Calculations on ScZn<sub>2</sub>SbO<sub>6</sub> (space group No. 146) with a hybrid's calculation of manganese's light (HSE06 ΔSCF on r²SCAN+U's structure, scaled to measurement) yield a luminescence energy of divalent manganese of 1.783 eV.
Calculations on LaAg<sub>2</sub>TlCl<sub>6</sub> (space group No. 146) with r²SCAN+rVV10 yield an electron occupation of the 6s subshell per thallium atom of 2.0, a thallium 6s band centre (filled states only, valence band top at zero) of -3.75 eV, an electron occupation of the 6p subshell per thallium atom of 0.7, an electron occupation of the 4d subshell per silver atom of 9.9, a silver 4d band centre (filled states only, valence band top at zero) of -2.02 eV and an electron occupation of the 5d subshell per lanthanum atom of 1.5.
Calculations on MnGaSn (space group I4/mmm) with r2SCAN yield a phonon cutoff frequency of 238 1/cm, an average phonon frequency ⟨ω⟩ of 135 1/cm, a Debye temperature from the mean phonon frequency of 259 K, a widest phononic band gap of 0 1/cm, a zero-point energy of 25.1 meV/atom and a gravimetric heat capacity at constant volume (298 K) of 0.295 J/(g K).
With r²SCAN+rVV10, we obtain for C<sub>12</sub>H<sub>12</sub>CoN<sub>10</sub>O<sub>2</sub> (space group No. 14) an electron occupation of the 2p subshell per nitrogen atom of 3.2, a nitrogen 2p band centre (filled states only, valence band top at zero) of -4.78 eV, an electron occupation of the 1s subshell per hydrogen atom of 0.6 and a hydrogen 1s band centre (filled states only, valence band top at zero) of -6.93 eV.
Calculations on electrons in Na3SbS4 (space group I-43m) with r²SCAN + spin-orbit coupling yield a Seebeck coefficient (1e+18 cm⁻³ doping, 300 K) of -503 uV/K, a Seebeck coefficient (1e+19 cm⁻³ doping, 300 K) of -309 uV/K, a Seebeck coefficient (1e+20 cm⁻³ doping, 300 K) of -146 uV/K and a Seebeck coefficient (1e+21 cm⁻³ doping, 300 K) of -77 uV/K.
With PET-MAD-S 1.6 (machine-learned potential), we obtain for Au<sub>2</sub>CaSi<sub>2</sub> (space group No. 139) (remark: without LO-TO splitting) a highest optical phonon frequency at Γ of 455 1/cm.
With r2SCAN, we obtain for PuPb<sub>3</sub>Li<sub>2</sub>S<sub>6</sub> (space group No. 12) an electron occupation of the 6s subshell per lead atom of 1.9, a lead 6s band centre (filled states only, valence band top at zero) of -6.82 eV, an electron occupation of the 6p subshell per lead atom of 1.5, an electron occupation of the 6d subshell per plutonium atom of 2.4, an electron occupation of the 5f subshell per plutonium atom of 5.1 and a plutonium 5f band centre (filled states only, valence band top at zero) of -1.40 eV.
With r2SCAN, we obtain for 1:2 ordered perovskite Ta<sub>2</sub>CaBa<sub>3</sub>O<sub>9</sub> a Bader partial charge averaged over Ba sites of 1.60 e, a Bader partial charge averaged over Ca sites of 1.57 e, a Bader partial charge averaged over Ta sites of 2.96 e and a Bader partial charge averaged over O sites of -1.37 e.
With r2SCAN, we obtain for NiRh4AuGa2 (space group P4/mmm) a calculated band gap with SOC of 0.00 eV.
Calculations on Ta<sub>2</sub>FeSe<sub>6</sub> (space group No. 12) with r²SCAN+rVV10 yield an E<sub>f</sub> of -0.71 eV atom⁻¹.
With r2SCAN, we obtain for Zr<sub>2</sub>HfN<sub>3</sub> (space group No. 164) a mean Bader atomic volume of hafnium of 10.9 Å³, a mean Bader atomic volume of zirconium of 11.6 Å³ and a mean Bader atomic volume of nitrogen of 12.4 Å³.
With rev-vdW-DF2, we obtain for PdTa<sub>2</sub>Se<sub>6</sub> (space group No. 12) a total magnetic moment per atom of 0.00 μB per atom.
Calculations on AuCdCsS<sub>2</sub> (space group No. 67) with LAK yield an E<sub>f</sub> of -0.97 eV atom⁻¹.
With r2SCAN, we obtain for Sn<sub>3</sub>La<sub>6</sub>O<sub>2</sub> (space group No. 139) a lanthanum 5d density of states at the Fermi energy per eV per lanthanum atom of 0.66, a lanthanum 4f density of states at the Fermi energy per eV per lanthanum atom of 0.080, a tin 5s density of states at the Fermi energy per eV per tin atom of 0.003, a tin 5p density of states at the Fermi energy per eV per tin atom of 0.22 and an oxygen 2p density of states at the Fermi energy per eV per oxygen atom of 0.031.
With r2SCAN, we obtain for Sc4Sb3 (space group I-43d) an atomic volume of 23.6 Å^3/atom.
Calculations on Au<sub>6</sub>Y<sub>2</sub>Si<sub>3</sub> (space group No. 189) with r2SCAN (remark: metallic, and in good metals electrons carry most of the heat) yield a ratio of bulk to shear moduli (K/G) of 3.99, a longitudinal speed of sound of 3.67 km s⁻¹, a transverse elastic wave velocity v<sub>t</sub> of 1.59 km s⁻¹, an average acoustic velocity of 1.80 km s⁻¹, a T<sub>Debye</sub> of 199 K and a minimum phonon thermal conductivity of 0.53 W/(m·K).